LiO6OsU (space group #163)
functional: r2SCAN meta-GGA
average volume per atom: 12 Å³/atom

BiGaPo (space group #166)
functional: r²SCAN+rVV10
average volume per atom: 34 Å³/atom

Au2Rb (space group #227)
functional: r2SCAN meta-GGA
average volume per atom: 24 Å³/atom

rock-salt LiBr (space group Fm-3m)
functional: PBE+D3(BJ)
average volume per atom: 20 Å³/atom
measured: volume = 20.81 Å³/atom (diffraction)

palladium(IV) fluoride (space group #43)
functional: r2SCAN meta-GGA
average volume per atom: 12 Å³/atom
measured: volume = 12.57 Å³/atom (diffraction)

Ta3Ru2Ga (space group P4/mmm)
functional: MACE-MPA-0 (machine-learned potential)
average volume per atom: 16 Å³/atom

CrF6Ti (space group #74)
functional: r²SCAN+U
average volume per atom: 17 Å³/atom

Ba3Pb5S8 (space group R3m)
functional: r²SCAN+rVV10
average volume per atom: 29 Å³/atom